First-principles data

According to r²SCAN with HSE06 band edges, a vacant selenium site in Mg3SeS2 (Immm) (at the allowed chemical potentials that minimize its formation energy) (remark: further charges may be stable) has a formation energy with Fermi level in mid gap of 0.52 eV.
According to r²SCAN+rVV10, C12H10O4 (P-1) has an energy above hull of 200 meV/atom, a cohesive energy of 5.21 eV/atom and a density of 1.54 g/cm³.
According to HSE06+BSE, RbTaF6 (Fm-3m) (-1% uniaxial strain along [001]) has a binding energy of the lowest direct exciton of 4.899 eV, an energy of the lowest bright exciton of 5.200 eV and a refractive index at 589 nm with excitons of 1.394.
According to r²SCAN+rVV10 with HSE06 band edges, Se vacancy in Hg2CdTe2Se (Cmc21) (in the growth that favours it most) (remark: further charges may be stable) has a formation energy with Fermi level at valence band top (charge +2) of 0.75 eV and a formation energy with Fermi level at valence band top (charge 0) of 1.11 eV.
According to r²SCAN+D4, IrTe2 (P-3m1) has a spin polarisation of the current, negative for the minority spin of 0.00 %, a root-mean-square Fermi velocity of 6.38 10⁵ m/s, a plasma frequency along a of 5.44 eV, a plasma frequency along b of 5.44 eV, a plasma frequency along c of 3.94 eV and a lowest plasma frequency of any direction of 3.94 eV.
At the DFT-r2SCAN level, sulvanite Cu3NbTe4 shows a band edge's slope at 300 K (conduction edge at a fixed lattice) of -0.14 meV/K, a band edge's zero point shift (conduction edge at a fixed lattice) of -13 meV and a band edge's shift at 300 K (conduction edge at a fixed lattice) of -46 meV.
According to DFT-r2SCAN, Ta3Nb4Pd (Pmmm) has a colour CIELAB (L*) of 82, a colour CIELAB (a*) of -1, a colour CIELAB (b*) of 6 and a colour CIELAB (C*) of 7.
According to DFT-r2SCAN, KSmP2S6 (P21) has an elastic constant (C11) of 47.6 GPa, an elastic constant (C12) of 16.9 GPa, an elastic constant (C13) of 12.9 GPa, an elastic constant (C22) of 43.4 GPa, an elastic constant (C23) of 14.9 GPa and an elastic constant (C33) of 28.2 GPa.
According to DFT-HSE06, InBr (Fm-3m) has a volume of 37.6 Å³/atom. In the lab, InBr (Cmcm) shows a volume of 32.67 Å³/atom (diffraction).
According to TM, Ti3CrSe8 (P-3m1) has a density of states within about 0.4 eV of the Fermi level of 0.321 states/eV per atom, a spin polarisation near the Fermi level of 37.17 % and a largest spin moment on one atom of 2.676 μB.
According to r²SCAN with spin–orbit coupling, electrons in Ca4OCl6 (P63mc) has a highest power factor over relaxation time (300 K) of 17 ×10¹⁰ W/(m K² s), a highest power factor over relaxation time (600 K) of 24 ×10¹⁰ W/(m K² s) and a highest power factor over relaxation time (900 K) of 25 ×10¹⁰ W/(m K² s).
At the DFT-r2SCAN level, K4SnO4 (P-1) shows a distance to the next valence band of 0.00 eV.
According to DFT-r2SCAN, LaNi2Al (P63/mmc) has a width of hyperbolic range of 0.00 eV and a mean interband ε2 from 800 to 2500 nm of 27.
According to r²SCAN+rVV10, LaBiSe3 (Pnma) has a mean Bader charge (La) of 1.82 e, a mean Bader charge (Bi) of 1.20 e and a mean Bader charge (Se) of -1.01 e.
According to DFT-r2SCAN, Hf2ZrN2 (R-3m) has a bulk modulus of 216 GPa.
At the DFT-r2SCAN level, the (100) surface of YRh2 (Fd-3m) (ending in half a plane of Rh over Y) shows a tensile surface stress averaged over directions of 2.2 N/m.
At the r²SCAN+rVV10 shifted to the HSE06 gap level, C14H18O8 (P21) shows an onset of direct absorption at 1 per μm of 6.33 eV, a calculated onset above band gap of 0.00 eV, an onset of direct absorption at 10 per μm of 6.33 eV, a direct absorption at 589 nm of 0.00 per μm and an efficiency of an ideal solar cell 0.5 μm thick by direct absorption of 0.0 %.
According to r²SCAN+rVV10 with HSE06 band edges, monolayer GaS on PtTe2 (remark: this method failed a lab check: a barrier's change between two contacts, against spectra) has an electron barrier of 0.768 eV and a hole barrier of 2.51 eV.
According to DFT-r2SCAN, A15 W3Si has a phonon energy below which half of the resistivity at 77 K lies of 16 meV.
At the r²SCAN+rVV10 level, C12H14CaN4O8 (C2/c) shows an energy above hull of 411 meV/atom, a cohesive energy of 4.75 eV/atom and a density of 1.60 g/cm³.
At the DFT-r2SCAN level, the (10-11) surface of SrIr2O6 (P-31m) shows a surface energy of 0.87 J/m2.
According to DFT-r2SCAN, Cu5Au5Al2 (C2/m) has a states at the Fermi level per eV per atom of its element (Cu 3d) of 0.11, a states at the Fermi level per eV per atom of its element (Au 5d) of 0.094 and a states at the Fermi level per eV per atom of its element (Al 3p) of 0.48.
According to DFT-r2SCAN, Aurivillius-phase SrBi2Nb2O9 (Cmc21) (remark: signs depend on the cell's orientation) has an electrons' part of the Pockels coefficient (r33) of 1.60 pm/V, an electrons' part of the Pockels coefficient (r23) of 0.74 pm/V, an electrons' part of the Pockels coefficient (r42) of 0.75 pm/V, an electrons' part of the Pockels coefficient (r51) of 0.31 pm/V and an electrons' part of the Pockels coefficient (r13) of 0.31 pm/V.
At the DFT-r2SCAN level, CsCu3Sc12Ge3Te12 (P-62m) shows a shear modulus of 16 GPa and a Young's modulus of 41 GPa.
At the WC level, Mn5Fe4Ni (P4/mmm) shows a volume of 11.0 Å³/atom.
At the DFT-PBEsol level, ScPd2Ni (P4/mmm) (ferromagnetically ordered) shows an energy of formation of -0.69 eV/atom.
At the DFT-r2SCAN level, CaFePdAs2 (I-4m2) shows a volume of 18.5 Å³/atom.
At the DFT-HSE06 level, Rb4HCl2Br (P2/m) (on the lattice of Cs4HCl2Br) shows a calculated band gap of 3.81 eV.
At the DFT-r2SCAN level, SrAu2InAl (P4/nmm) shows a states at the Fermi level per eV per atom of its element (Sr 4d) of 0.55, a states at the Fermi level per eV per atom of its element (Au 5d) of 0.088, a states at the Fermi level per eV per atom of its element (In 5s) of 0.045, a states at the Fermi level per eV per atom of its element (In 5p) of 0.50 and a states at the Fermi level per eV per atom of its element (Al 3p) of 0.59.
At the DFT-r2SCAN level, K2NaSbF6 (P21/c) shows an electrons per atom (filled shells, F 2p) of 5.7 and a band centre from the valence band top (filled shells, F 2p) of -3.76 eV.
According to r²SCAN+rVV10 shifted to the HSE06 gap, Fr2AgCmCl6 (Fm-3m) has a refractive index at long wavelengths of 1.74, an electronic permittivity of 3.03, a refractive index at 589 nm of 1.76, a Abbe number of 49, an onset of direct absorption at 1 per μm of 5.74 eV and a calculated onset above band gap of 1.06 eV.
According to PBEsol on HSE06 bands with spin–orbit coupling, WSSe (R3m) (+0.5% biaxial strain in the (0001) plane) has an electron mobility at 300 K (normal to the strained plane) of 479.7 cm²/(V s), a hole mobility at 300 K (mean over directions) of 428.6 cm²/(V s), a hole mobility at 300 K (in the strained plane, on average) of 522.1 cm²/(V s) and a hole mobility at 300 K (normal to the strained plane) of 241.6 cm²/(V s).